Simulation summary

1. Ge2SeS3 [Cm]: GW (G₀W₀@r²SCAN) calculated least direct gap 3.51 eV, quasiparticle weight at valence top 0.76, quasiparticle weight at conduction bottom 0.79, calculated band gap with spin-orbit coupling 3.40 eV, calculated least direct gap with spin-orbit coupling 3.51 eV
2. La2Ni4InSb3 [P-4m2]: DFT-r2SCAN colour CIELAB (L*) 73, colour CIELAB (a*) 0.00, colour CIELAB (b*) 7, colour CIELAB (C*) 7
3. Dy2TmN3 [P-3m1]: DFT-r2SCAN (remark: 4f levels left out) energy above hull 5 meV/atom, density 10.38 g/cm³
4. double perovskite La2CoPtO6, 600 K: r²SCAN+U lattice thermal conductivity within one 100 nm grain (a) 2.1 W/(m K), lattice thermal conductivity within one 100 nm grain (b) 1.9 W/(m K), lattice thermal conductivity within one 100 nm grain (c) 2.1 W/(m K)
5. Zr2Pd9Bi [P4/mmm]: DFT-r2SCAN calculated band gap 0.00 eV
6. MnAu5Zn4 [P4/mmm]: DFT-r2SCAN states at the Fermi level 0.28 per eV per atom
7. tetragonal As2O5, p-type transport: r²SCAN+SOC (remark: The holes are so heavy that they may hop rather than move in bands, which the calculation assumes) highest power factor over relaxation time (300 K) 6.4 ×10¹⁰ W/(m K² s), highest power factor over relaxation time (600 K) 12 ×10¹⁰ W/(m K² s), highest power factor over relaxation time (900 K) 14 ×10¹⁰ W/(m K² s)
8. CdInNpBr6 [P-31c]: r²SCAN+U field gradient Vzz (Br) -12.9 ×10²¹ V/m², field gradient's asymmetry (Br) 0.72, quadrupole coupling size (Br) 96.2 MHz, highest NQR line (Br) 52.1 MHz
9. ordered Mg0.2Cd0.4Zn0.4Te [R3m]: DFT-r2SCAN lowest optical phonon at the zone centre (negative if imaginary) 23.35 cm⁻¹, mean lattice thermal conductivity at 300 K 4.437 W/(m K), lattice thermal conductivity across the c axis at 300 K 5.035 W/(m K), mean lattice thermal conductivity at 300 K with a single isotope of each element 4.545 W/(m K)
10. Ag2MgGeS4 [I-4], Mg on Ge's site, in the growth that favours it most: r²SCAN with HSE06 band edges formation energy with Fermi level at valence band top (charge -2) 4.42 eV
11. Ga4NAs2P [R3m]: PET-OMAD-S (machine-learned potential) volume 19.0 Å³/atom
12. EuTiO3 [Pm-3m]: r²SCANh bulk modulus 201 GPa [observed: bulk modulus = 180.9 GPa (cubic perovskite, powder, 300 K, high-pressure x-ray diffraction)]
13. InSb-IV [Cmcm], gallium substitutional on indium (site 1 of 2), site fraction 1/12: DFT-PBEsol (remark: doubtful) density of states within about 0.4 eV of the Fermi level 0.365 states/eV per atom
14. ordered Zr0.75Ti0.25O2 [I-42m], electron transport: HSE06+SOC highest power factor over relaxation time (300 K) 18 ×10¹⁰ W/(m K² s), highest power factor over relaxation time (600 K) 30 ×10¹⁰ W/(m K² s), highest power factor over relaxation time (900 K) 33 ×10¹⁰ W/(m K² s)
15. Ti2Fe2IrPtGa2 [P-4m2]: DFT-r2SCAN states at the Fermi level per eV per atom of its element (Ti 3d) 0.26, states at the Fermi level per eV per atom of its element (Fe 3d) 0.48, states at the Fermi level per eV per atom of its element (Ir 5d) 0.18, states at the Fermi level per eV per atom of its element (Pt 5d) 0.11, states at the Fermi level per eV per atom of its element (Ga 4s) 0.015, states at the Fermi level per eV per atom of its element (Ga 4p) 0.11
16. anti-Ruddlesden-Popper Ba4Sb2O, oxygen monovacancy: DFT-HSE06 (remark: further charges may be stable; The perfect crystal gains by a distortion that a defect or a carrier set off in another calculation, so it is probably unstable at 0 K, and these numbers are for the undistorted form) transition level above valence band (+2/+1) 0.26 eV, transition level below conduction band (+2/+1) 0.89 eV
17. ordered In0.6Al0.4N [I-4m2]: PET-OMat-S (machine-learned potential) formation energy -0.49 eV/atom
18. Ta3W3Mo2 [Immm], (100) surface, 8.0 Å film: vdW-DF3-opt2 work function 4.33 eV
19. La3CoInS7 [P63]: DFT-r2SCAN electron density of states mass 7.7 m_e, effective density of conduction states at 300 K 5.4e+20 per cm³, distance to the next conduction band of its spin 0.20 eV, hole mass 8.0 m_e, hole density of states mass 4.5 m_e, effective density of valence states at 300 K 2.4e+20 per cm³
20. La2Rh4Ge3Sb [P-4m2]: DFT-r2SCAN quadrupole coupling size (Sb) 220 MHz, highest NQR line (Sb) 66.1 MHz
21. Ba6PdPtAu [P-31c]: DFT-r2SCAN electrons outside the atoms per formula unit 0.07
22. CaIr6Si4 [P-6m2]: DFT-r2SCAN volume 14.7 Å³/atom
23. Y5Pt2In4 [Pbam]: DFT-r2SCAN shear modulus 40.3 GPa, Young's modulus 103 GPa, Poisson ratio 0.28, density 8.00 g/cm³, hydrostatic bulk modulus 75.9 GPa, universal anisotropy index 0.29
24. Sr2BeZrS5 [Cmc21]: DFT-r2SCAN calculated band gap 1.21 eV